Ag2GeS3 in Cmc21, point defect S_{Ge} by hybrid DFT (HSE06) (remark: further charges may be stable) → transition level above valence band (0/-1) 0.89 eV, transition level below conduction band (0/-1) 0.74 eV, transition level above valence band (-1/-2) 1.55 eV, transition level below conduction band (-1/-2) 0.08 eV
Sm4Cd3 in R-3 by DFT (r2SCAN) → tensile strain at the peak stress 12 %, ideal tensile strength along c 3.69 GPa
Ta2C in P-31m by PET-OMAD-S (machine-learned potential) → lowest optical phonon at the zone centre (negative if imaginary) 107.0 cm⁻¹
Ag4Mg4Ba5 in I4/m by DFT (r2SCAN) → phonon-limited resistivity at 300 K along the best direction in r2SCAN, with any correction for spin-orbit coupling 46.88 μΩ cm
Ga4HgSb4Te in R3m by HSE06+D3 → volume 28.7 Å³ per atom
Bi2MgTe4 in R-3m, ultrathin sheet, 1L by HISS → calculated smallest direct gap 2.052 eV, hole mass (harmonic mean over directions) 0.409 m_e
InPd4Mg5 in P4/mmm by DFT (r2SCAN) → unscreened plasma energy of free electrons 6.40 eV, lowest plasmon 7.85 eV, plasmonic quality −ε1/ε2 at 633 nm 1.1, sunlight absorbed by an opaque piece 23 %, daylight through a 10 nm film 31 %, width of hyperbolic range 0.00 eV
Zn2Au2Pd3 in R-3m by DFT (r2SCAN) → mean Bader basin volume (Pd) 16.0 Å³, mean Bader basin volume (Au) 20.7 Å³, mean Bader basin volume (Zn) 11.8 Å³
Zn2P2S7 in C2 by DFT (r2SCAN) → electron Frohlich coupling 1.39, electron polaron binding 48 meV, electron polaron mass 1.2 m_e, hole Frohlich coupling 1.97, hole polaron binding 69 meV, hole polaron mass 2.6 m_e
tetragonal perovskite TiBaO3 by B3LYP → formation energy -3.37 eV per atom; vs experimental value: formation enthalpy = -1659.8 kJ/mol (298 K)
LiNbO3-type TiZnO3, point defect O_{i} by r²SCAN with HSE06 band edges → transition level above valence band (+2/+1) 0.63 eV, transition level below conduction band (+2/+1) 3.94 eV, transition level above valence band (+1/0) 1.21 eV, transition level below conduction band (+1/0) 3.35 eV, transition level above valence band (0/-2) 2.34 eV, transition level below conduction band (0/-2) 2.23 eV
Au2ZnAl2 in Pmmn by DFT (r2SCAN) → shear modulus 37.8 GPa, Young's modulus 102 GPa, Poisson ratio 0.35, density 9.91 g/cm³, hydrostatic bulk modulus 117 GPa, universal anisotropy index 1.1
SnHfLiS4 in Imma by DFT (r2SCAN) → states at the Fermi level 0.25 per eV per atom
Co3TeO8 in R-3m by r²SCAN+rVV10 → barrier to sliding 2.05 meV/Å², barrier to sliding, at the harder gap if there are two 2.05 meV/Å²
HgCu2GeSe3S in Cm by DFT (r2SCAN) → bulk over shear modulus 2.60, longitudinal sound speed 4.01 km/s, transverse sound speed 2.02 km/s, mean sound speed 2.27 km/s, Debye temperature 240 K, minimum lattice thermal conductivity 0.56 W/(m K)
Ta3N5 in Cmcm by RPBE → calculated least direct gap 1.51 eV
Ga2NbHf2 in P4/mbm by DFT (r2SCAN) → field gradient Vzz (Hf) -1.75 ×10²¹ V/m², field gradient's asymmetry (Hf) 0.48, quadrupole coupling size (Hf) 143 MHz, highest NQR line (Hf) 29.9 MHz, field gradient Vzz (Nb) 6.40 ×10²¹ V/m², field gradient's asymmetry (Nb) 0.00
Zn3PBr2F in Pm by r²SCAN+rVV10 → energy above hull 57 meV/atom, cohesive energy 2.82 eV/atom, density 3.84 g/cm³
Ti6CO2N3 in C2/m by DFT (r2SCAN) → width of hyperbolic range 0.00 eV, mean interband ε2 from 800 to 2500 nm 45
Ni2BiBP2O10 in P21/m, neutral point defect V_{Ni}, under nickel-rich conditions by r²SCAN+U → change of net moment 2 μB
ordered Sr0.5Ca0.5O2 in C2 by DFT (r2SCAN) → elastic constant (C44) 47.7 GPa, elastic constant (C55) 48.9 GPa, elastic constant (C66) 32.8 GPa, elastic constant (C15) 3.3 GPa, elastic constant (C25) -13.1 GPa, elastic constant (C35) -4.1 GPa
gamma-CsPbI3 in Pnma by BEEF-vdW → volume 51.7 Å³ per atom; vs experimental value: volume = 47.46 Å³/atom (295 K, diffraction)
Fd-3m MgRh2O4(110) on Fm-3m MgO(100), fit 2 by r²SCAN+rVV10 with HSE06 band edges → valence offset (film less substrate) 1.30 eV, conduction offset (film less substrate) -2.27 eV
Ir2NbMg2 in Cmmm by DFT (r2SCAN) → field gradient Vzz (Mg) 1.02 ×10²¹ V/m², field gradient's asymmetry (Mg) 0.50, quadrupole coupling size (Mg) 4.89 MHz, highest NQR line (Mg) 1.40 MHz, field gradient Vzz (Nb) 0.48 ×10²¹ V/m²
Sc2Te in Pnma, (101)-oriented surface, top layer Te, then Sc and Te and, on the other side, top layer Sc, then Sc by DFT (r2SCAN) → mean surface energy 0.98 J/m², mean tensile surface stress averaged over directions 0.5 N/m
Aurivillius-phase Nb2Bi2PbO9 in Cmc21 by DFT (r2SCAN) → hole Frohlich coupling 3.82, hole polaron binding 236 meV, mean longitudinal polar phonon 59 meV
ZnPdLa3 in C2/m by DFT (r2SCAN) → interband ε2 (3 eV) 8.9, interband ε2 (5 eV) 6.5
Hf2MgO5 in Cmcm, point defect N_{O}, Wyckoff position 8f (0, 0.31, 0.07) by hybrid DFT (HSE06) → transition level above valence band (+3/+2) 0.66 eV, transition level below conduction band (+3/+2) 5.79 eV, transition level above valence band (+2/0) 1.43 eV, transition level below conduction band (+2/0) 5.03 eV, transition level above valence band (0/-1) 2.11 eV, transition level below conduction band (0/-1) 4.34 eV
Zr2GeO6 in C2/c, (31-1) surface by DFT (r2SCAN) → surface energy 1.43 J/m²
BaRhNpS3 in P21/m by DFT (r2SCAN) → volume 25.3 Å³ per atom
Pt2PdBaO6 in Cmmm, using the SrPdPt2O6 cell parameters by DFT (r2SCAN) (remark: without LO-TO splitting) → highest zone-center phonon 746 cm⁻¹
V2CsCTe2 in P4/mmm, double counting: fixed, bands: pbesol, kelvin: 600 by PBEsol+DMFT at 600 K with a fixed double counting, paramagnetic → paramagnet's gap by DMFT 0.0 eV, mass enhancement by DMFT 2.92, electronic heat capacity coefficient γ by DMFT, per formula unit 31.2 mJ/(mol K²), paramagnet's largest lasting local moment along one axis by DMFT 1.22 μB, largest instantaneous local moment along one axis by DMFT 2.10 μB